DFT results

A $\mathrm{H_{i}}$ center in cubic Ga$_4$AsP$_3$ (P$\bar{4}$3m) (in the growth environment that most promotes this defect) was studied in r2SCAN with HSE06 band edges, where its formation energy with Fermi level in mid gap equals 2.16 eV.
A neutral $\mathrm{Pt_{S}}$ center in triclinic La$_6$PtSe$_3$S$_2$ (P$\bar{1}$) (36-atom host supercell) was studied in HSE06, where its density of states within about 0.4 eV of the Fermi level equals 0.501 states/eV per atom.
Within r2SCAN+rVV10 with HSE06 band edges, the PdSe$_2$/HfS$_2$ vdW heterojunction is found to have an electron barrier from the lower sheet into the upper of 1.08 eV.
Within r2SCAN+rVV10, the (111) surface plane of NaCl-type SnSb (terminated by Sb over Sn and, on the other side, terminated by Sn over Sb) is found to have a mean surface energy of 0.70 J/m² and a mean tensile surface stress averaged over directions of 1.4 N/m.
Within r2SCAN+rVV10, trigonal Mg$_2$Al$_2$Se$_4$S (P$\bar{3}$m1) is found to have a highest phonon frequency of 488 cm-1, a highest longitudinal phonon frequency at gamma of 488 cm-1, a mean phonon frequency of 207 cm-1, a Debye temperature of the mean phonon frequency of 397 K, a widest phonon gap of 51 cm-1 and a zero point energy of 38.5 meV/atom.
Within r2SCAN+U, La2CoInO6 (P21/c) is found to have a computed band gap of 2.5 eV.
Within r2SCAN with HSE06 band edges, Sm on Sr's site in SrAl4O7 (C2/c) (remark: further charges may be stable) is found to have a zero phonon line (hole capture at charge 0) of 4.99 eV, a relaxation energy (hole capture at charge 0) of 0.92 eV, a mean phonon energy (hole capture at charge 0) of 65 meV, a lower bound on the Huang Rhys factor (hole capture at charge 0) of 14.1, a classical barrier to nonradiative capture (hole capture at charge 0) of 4.46 eV and an emission peak if radiative (hole capture at charge 0) of 4.06 eV.
ZrIrPtIn (I-4m2) was studied in r2SCAN, where its permittivity at 633 nm (ε1) equals 11 and its permittivity at 633 nm (ε2) equals 26.
orthorhombic Mn$_2$ZnGaGe$_2$ (Cmcm) was studied in r2SCAN, where its net moment equals 0.8 μB per atom.
monoclinic Ta$_5$Nb$_5$W$_2$ (C2/m) was studied in r2SCAN, where its states at Fermi level with spin-orbit coupling equals 1.08 per eV per atom and its cohesive energy with spin-orbit coupling equals 7.08 eV/atom.
The $\mathrm{Sc_{Al}}$–$\mathrm{V_{N}}$ center in w-AlN was studied in PBE0, where its transition level above valence band (+3/+2) equals 0.94 eV, its transition level above valence band (+2/+1) equals 1.38 eV, its transition level above valence band (+1/0) equals 4.00 eV, its transition level above valence band (0/-1) equals 4.61 eV and its transition level above valence band (-1/-2) equals 5.50 eV.
A sheet of Hf3TiS5Se3 (Cm) (1 layer) was studied in LDA (remark: doubtful: it includes the strain energy of another functional's geometry), where its energy of formation equals -1.4 eV per atom.
The $\mathrm{F_{O}}$–$\mathrm{V_{Al}}$ center in rhombohedral perovskite LaAlO$_3$ was studied in HSE06 (remark: the host may rearrange around F_O–v_Al(+1); a level of F_O–v_Al may be missing), where its net spin moment (charge +1) equals 1 μB.
Sr2Mg6IrPt (Fm-3m) was studied in r2SCAN, where its volume equals 26 Å³ per atom.
Within HSE06, trigonal AlUTiO$_6$ (P$\bar{3}$1c) is found to have a sizes of the largest moments within atomic spheres (U) of 0.91 μB.
tetragonal In$_2$AsP (P$\bar{4}$m2) was studied in r2SCAN+rVV10 and r2SCAN (remark: signs depend on the cell's orientation), where its piezoelectric strain coefficient (d15) equals -0.6 pC/N and its piezoelectric strain coefficient (d31) equals -0.3 pC/N.
Heusler Co2NbAl (Fm-3m) was studied in r2SCAN, where its bulk modulus equals 201 GPa.
tetragonal Ru$_3$AlSi$_2$ (P4/mmm) was studied in r2SCAN, where its plasma frequency equals 6.07 eV, its rms Fermi velocity equals 8.72 ×10⁵ m/s, its resistivity times mean free path equals 12.8 ×10⁻¹⁶ Ω m², its lowest plasma frequency equals 5.91 eV, its highest plasma frequency equals 6.15 eV and its resistivity times mean free path along best axis equals 12.4 ×10⁻¹⁶ Ω m².
Within r2SCAN, Bi in place of P at the interface of In0.5Al0.5P on In0.5Ga0.5P(001) (1.55×10¹⁴ per cm²) is found to have an energy relative to the main interface site (in place of P, in the interior of In0.5Ga0.5P) of 0.00 eV, an energy relative to the main interface site (in place of P, in the seventh atomic layer of In0.5Ga0.5P) of 0.00 eV, an energy relative to the main interface site (in place of P, in the third atomic layer of In0.5Ga0.5P) of 0.00 eV, an energy relative to the main interface site (in place of P, in the first atomic layer of In0.5Ga0.5P) of 0.11 eV, an energy relative to the main interface site (in place of P, in the second atomic layer of In0.5Al0.5P) of 0.21 eV and an energy relative to the main interface site (in place of P, in the interior of In0.5Al0.5P) of 0.22 eV.
monoclinic Li$_3$YU$_2$Te$_6$ (C2/m) was studied in r2SCAN+rVV10 shifted to the HSE06 gap, where its refractive index at 589 nm (at 45° from b) equals 2.28, its refractive index at 589 nm (another way at 45° from b) equals 2.66 and its refractive index at 589 nm (nearly perpendicular to the ab plane) equals 2.83.
Within r2SCAN+rVV10, the (100) surface plane of monoclinic P$_2$S$_7$ (P2$_1$/c) (terminated by S over S, P, S, S and S) is found to have an outer atoms move out from slab middle (S) of 0.10 Å.
trigonal Ac$_3$CoMn$_2$O$_9$ (P$\bar{3}$m1) was studied in r2SCAN+U, where its magnetisation equals 0.63 T and its spin polarisation at Fermi level equals 100 %.
Within r2SCAN, rhombohedral Ba$_2$MgAg$_6$Al (R$\bar{3}$m) is found to have a volume of 26 Å³ per atom.
cubic HfN (100) on top of cubic Bi$_4$Si$_3$O$_{12}$ (100) was studied in r2SCAN+rVV10 (remark: this method failed a lab check: work of separation), where its work of separation equals 1.95 J/m².
Within r2SCAN, tetragonal VPt$_9$Zn$_2$ (P4/mmm) (remark: metallic, and in good metals electrons carry most of the heat) is found to have a bulk over shear modulus of 2.58, a longitudinal sound speed of 4.50 km/s, a transverse sound speed of 2.28 km/s, a mean sound speed of 2.55 km/s, a Debye temperature of 310 K and a minimum lattice thermal conductivity of 0.84 W/(m K).
In experiments on EuAu2In4 (Pnma), the volume is 23.12 Å³/atom (293 K, diffraction). orthorhombic EuAu$_2$In$_4$ (Pnma) was studied in r2SCAN, where its volume equals 23 Å³ per atom.
triclinic InAu$_2$AsTe$_4$ (P1) was studied in HLE17, where its mean electron mass equals 0.36 electron masses.
Within G0W0 from r2SCAN, rhombohedral LiTiS$_2$ (R3m) (start: r²SCAN) is found to have a quasiparticle weight Z at the Fermi level by G0W0 from r2SCAN of 0.59, a narrowing of the bands at the Fermi level by G0W0 from r2SCAN of 7 % and an occupied bandwidth by G0W0 from r2SCAN of 7.33 eV.
monoclinic Sb$_3$SBr$_7$ (Cm) was studied in r2SCAN + SOC, where its valence spin splitting equals 27 meV, its conduction spin splitting equals 11 meV and its conduction spin splitting coefficient α equals 0.34 eV Å.
η-Cu$_2$In was studied in r2SCAN, where its absorption of a small sphere in water (400 to 700 nm) equals 11 μm²/μm³ and its absorption of a small sphere in water (700 to 1350 nm) equals 4.9 μm²/μm³.
orthorhombic BiO(IO$_3$) (Pca2$_1$) (r2SCAN+rVV10 optimized structure) was studied in evGW0, where its computed least direct gap equals 4.25 eV.
monoclinic Mg$_5$VO$_6$ (C2/m) (at a temperature of 300 K) was studied in r2SCAN+U, where its frequency below which heat is carried (50%) equals 141 cm-1 and its frequency below which heat is carried (90%) equals 322 cm-1.